[r²SCAN+rVV10] monoclinic ScTaO4(010) with a fcc Ag(111) overlayer: smallest cross-interface atomic separation = 2.43 Å, potential step due to the interface dipole = 0.518 eV
[HSE06 + SOC] HgCdS2 (space group P-4m2, no. 115): intrinsic Seebeck coefficient along the a axis at 900 K = -437 uV/K, Seebeck tensor component Scc at 900 K without doping = -441 uV/K
[r2SCAN] V5Mo4Ni (space group P4/mmm): elastic shear modulus = 67.2 GPa, E = 183 GPa, ν = 0.36, ρ_calc = 8.33 g cm⁻³, B = 225 GPa, universal anisotropy = 0.97
[SevenNet-0 (machine-learned potential)] CsKNbVN4 (space group F-43m), 1 + 1 superlattice: ΔEf = -0.79 eV atom⁻¹
[r2SCAN] LiEuCo4P4 (space group P4/mmm): density of electronic states at εF = 0.59 per eV per atom
[r²SCAN+rVV10] Ba2ZnHfSe5 (space group Cmc2_1, no. 36): spontaneous electric polarisation (Ps) = 22.3 μC cm⁻², switching energy barrier ΔE (upper limit) = 88.9 meV/atom, upper limit on the depth of the polar energy well = 88.9 meV/atom, ideal polarisation reversal field (upper limit) = 46.0 MV/cm, energy of the nonpolar reference structure relative to the polar phase = 88.9 meV/atom
[r²SCAN + SOC] Fe2NiB2 (space group P4/mbm, no. 127): orbital moment per Ni atom (M ∥ a) = 0.032 μB
[r2SCAN] Zr2Cr3Fe (space group C2/m, no. 12): Curie point temperature = 1180 K, magnetic ordering temperature in the mean-field approximation = 2040 K, width of the magnon spectrum = 656 meV
[r2SCAN] Ca3AlAs3 (space group Pnma, no. 62): ρ_calc = 3.59 g cm⁻³, energy above the convex hull of competing phases = -30 meV/atom, cohesive energy of the solid = 3.90 eV atom⁻¹
[r2SCAN] CuMgP2O7 (space group P-1, no. 2), T/K = 300: intragrain lattice thermal conductivity along a for a grain size of 100 nm = 3.4 W m-1 K-1, intragrain lattice thermal conductivity along b for a grain size of 100 nm = 3.9 W m-1 K-1, lattice thermal conductivity along the c axis within a single 100 nm grain = 2.9 W m-1 K-1
[HSE06] KAg3ZrSe2S2 (space group Cmm2, no. 35), biaxially strained by +3% in the (001) plane, cell otherwise fixed: mean NN distance = 2.608 Å, smallest first-neighbour distance of selenium = 2.544 Å, longest center-to-vertex distance in the Se coordination polyhedron = 2.803 Å
[r2SCAN] Ti4MoC4N (space group R-3m, no. 166): EFG tensor eigenvalue Vzz for Mo = -4.48 ×10²¹ V/m², asymmetry parameter of the electric field gradient at Mo = 0.00, absolute value of the nuclear quadrupole coupling constant of molybdenum = 2.38 MHz, maximum molybdenum nuclear quadrupole resonance (NQR) frequency = 0.715 MHz, EFG tensor eigenvalue Vzz for N = -0.35 ×10²¹ V/m², asymmetry parameter of the electric field gradient at N = 0.00
[SCAN+rVV10] Ga5AlP2Sb4 (space group P3m1, no. 156), In_{Al} defect, 1 out of 4 (remark: doubtful: it includes the strain energy of another functional's geometry): substitutional energy = 0.32 eV
[HSE06] monoclinic InTaO4, biaxially strained by +0.5% in the (001) plane: volume per atom = 12.1 Å³ per atom [measured: unstrained InTaO4 (P2/c): volume 11.98 Å³/atom (diffraction)]
[HSE06 + SOC] titanite-type CaGe2O5 (space group C2/c, no. 15), hole-type charge carriers: maximum PF/τ at 300 K = 16 ×10¹⁰ W/(m K² s), maximum PF/τ at 600 K = 25 ×10¹⁰ W/(m K² s), maximum PF/τ at 900 K = 27 ×10¹⁰ W/(m K² s)
[HSE06 + SOC] SiGe (Ge fraction 0.3125)–SiGe (Ge fraction 0.75) heterointerface, (001) orientation, at the in-plane lattice constant of Si0.8125Ge0.1875: conduction-band offset (second layer minus the first layer) = 0.169 eV, valence-band offset (first layer minus the second layer) = -0.458 eV, calculated energy gap of the first layer = 0.987 eV, calculated energy gap of the second layer = 0.699 eV
[r²SCAN+rVV10] TlHgUCl6 (space group P-31c): CBM effective mass = 38.00 m₀
[r²SCAN+rVV10 with HSE06 band edges] P-6m2 WC(10-10) on P-4m2 AlInAs2(112) [zincblende (110)] (remark: this method failed a lab check: a barrier's change between two metals on one substrate): Schottky barrier to the conduction band = 0.401 eV, Schottky barrier to the valence band = 0.997 eV
[r²SCAN+U] AgCrF4 (space group Cmmm, no. 65): local magnetic moment on Cr = 2.38 μB
[RPBE] Th2O3Te (space group P4/nmm, no. 129), compare: mixture: DFT-RPBE band gap energy Eg = 1.21 eV
[r²SCAN+rVV10] SrLaBi2S6 (space group P2_1/c, no. 14): energy above the convex hull = 0.0 meV/atom, cohesive energy of the solid = 4.36 eV atom⁻¹, ρ_calc = 5.60 g cm⁻³, formation energy with SOC = -1.329 eV atom⁻¹
[HSE06] HgZnTe2(110) slab (space group Pmc2_1, no. 26), HgZnTe2 termination above HgZnTe2, from the bulk band edges: surface electron affinity (EA) = 4.38 eV
[HSE06] θ-Al2O3, v_{Al} defect (remark: the host may rearrange around v_Al(+1)): trap level Et − Ev (+1/0) = 0.86 eV, trap depth Ec − Et (+1/0) = 5.71 eV
[r²SCAN+rVV10] In5Bi2Te (space group Cm), (100) surface: surface energy σ = 0.46 J/m²
[r²SCAN + SOC] Na3Mg2H7 (space group I4/mmm, no. 139): spin splitting ΔEVB = 0.00 meV, VB spin-splitting coefficient α = 0.00 eV Å, conduction band spin-splitting energy = 0.00 meV, conduction-band spin-splitting constant α = 0.00 eV Å
[r2SCAN] LaAu2F8 (space group I422, no. 97): Curie point temperature = 26 K, magnetic ordering temperature in the mean-field approximation = 32 K, Weiss constant θ = 32 K, width of the magnon spectrum = 64 meV
[r²SCAN with HSE06 band edges] Zn4P6ON12 (space group I-43m, no. 217), F_{O} defect: trap level Et − Ev (+1/-1) = 3.14 eV, trap depth Ec − Et (+1/-1) = 1.50 eV
[r²SCAN+rVV10] Ga4BiAs3 (space group Amm2, no. 38), T/K = 300: frequency ω at which the normalized cumulative κL reaches 50% = 49 cm-1, frequency ω at which the normalized cumulative κL reaches 90% = 107 cm-1
[r2SCAN] PdPt3Si4 (space group Pm): second-order elastic constant C44 = 85.5 GPa, second-order elastic constant C55 = 102 GPa, second-order elastic constant C66 = 62.5 GPa, second-order elastic constant C15 = -1.1 GPa, second-order elastic constant C25 = -2.8 GPa, second-order elastic constant C35 = -1.0 GPa
[r2SCAN] LaAlO3 (space group Imma) (remark: without LO-TO splitting): highest optical phonon frequency at Γ = 768 cm-1
[PET-OMat-S (machine-learned potential)] HfTa2N (space group P4/nmm, no. 129), external pressure of 4 GPa: volume per atom = 14.9 Å³ per atom
[r²SCAN+rVV10 with HSE06 band edges] beta-GaS (space group P63/mmc), Br on S's site, in the growth that favours it most: formation energy with the Fermi level at midgap = 1.05 eV